As measured, Ar (Fm-3m) at ambient pressure has an exciton binding of 2.06 eV (by optical transmission). As measured, Ar (solid, Fm-3m) at ambient pressure has a refractive index of 1.291 (at 589 nm, 20 K). Calculations on hcp Ar in #194 (at 1 GPa) with HSE06+BSE yield a ground-state direct-exciton binding energy of 2.015 eV, an excitation energy of the lowest-lying bright excitonic state of 8.418 eV and an index of refraction n at a wavelength of 589 nm accounting for electron-hole attraction of 1.459.

With HSE06+BSE, we obtain for BS in Fmm2 (on the lattice of BSe) a ground-state direct-exciton binding energy of 0.470 eV, an excitation energy of the lowest-lying bright excitonic state of 3.135 eV and an index of refraction n at a wavelength of 589 nm accounting for electron-hole attraction of 2.588.

Measurements on HfTiO4 (orthorhombic, Pbcn) find a refractive index of 2.2 (film, at 550 nm, annealed, XPS Hf:Ti 0.38:0.62). With HSE06+BSE, we obtain for HfTiO4 in P2/c (on the lattice of HfZrO4) a ground-state direct-exciton binding energy of 0.562 eV, an excitation energy of the lowest-lying bright excitonic state of 3.643 eV and an index of refraction n at a wavelength of 589 nm accounting for electron-hole attraction of 2.359.

With G0W0+BSE, we obtain for Na2BeGeCl6 in R3 a ground-state direct-exciton binding energy of 1.287 eV, an excitation energy of the lowest-lying bright excitonic state of 5.051 eV and an index of refraction n at a wavelength of 589 nm accounting for electron-hole attraction of 1.825.

Calculations on CaHOF in #160 with HSE06+BSE yield a ground-state direct-exciton binding energy of 1.360 eV, an excitation energy of the lowest-lying bright excitonic state of 5.420 eV and an index of refraction n at a wavelength of 589 nm accounting for electron-hole attraction of 1.553.

With HSE06+BSE, we obtain for an atomically thin sheet of ZrSe₂ in #186 (1 layer) a ground-state direct-exciton binding energy of 0.463 eV and an excitation energy of the lowest-lying bright excitonic state of 1.362 eV.

Calculations on CuBC₄N₄ in #215 (-0.8% biaxial strain in the (001) plane) with G0W0+BSE yield a ground-state direct-exciton binding energy of 1.553 eV, an excitation energy of the lowest-lying bright excitonic state of 3.805 eV and an index of refraction n at a wavelength of 589 nm accounting for electron-hole attraction of 1.911.

With HSE06+BSE, we obtain for ScHfTaO₆ in #163 (-1.5% biaxial strain in the (0001) plane) a ground-state direct-exciton binding energy of 0.579 eV, an excitation energy of the lowest-lying bright excitonic state of 4.856 eV and an index of refraction n at a wavelength of 589 nm accounting for electron-hole attraction of 2.248.

Calculations on CH₃N₃O₂Se in #2 (at 2 GPa) with HSE06+BSE yield a ground-state direct-exciton binding energy of 2.808 eV and an excitation energy of the lowest-lying bright excitonic state of 3.449 eV.

With G0W0+BSE, we obtain for CsKH₂S₂ in #6 (-2% biaxial strain in the (100) plane) a ground-state direct-exciton binding energy of 0.781 eV, an excitation energy of the lowest-lying bright excitonic state of 5.020 eV and an index of refraction n at a wavelength of 589 nm accounting for electron-hole attraction of 1.750.

With HSE06+BSE, we obtain for CsRbHOBr in #1 (on the lattice of CsRbHOCl) a ground-state direct-exciton binding energy of 0.741 eV, an excitation energy of the lowest-lying bright excitonic state of 4.142 eV and an index of refraction n at a wavelength of 589 nm accounting for electron-hole attraction of 1.775.

Measurements on LiNbO3 (R3c) find a refractive index of 2.2 (at 1550 nm). With HSE06+BSE, we obtain for ilmenite-type LiNbO3 in R-3 a ground-state direct-exciton binding energy of 0.995 eV, an excitation energy of the lowest-lying bright excitonic state of 4.537 eV and an index of refraction n at a wavelength of 589 nm accounting for electron-hole attraction of 2.215.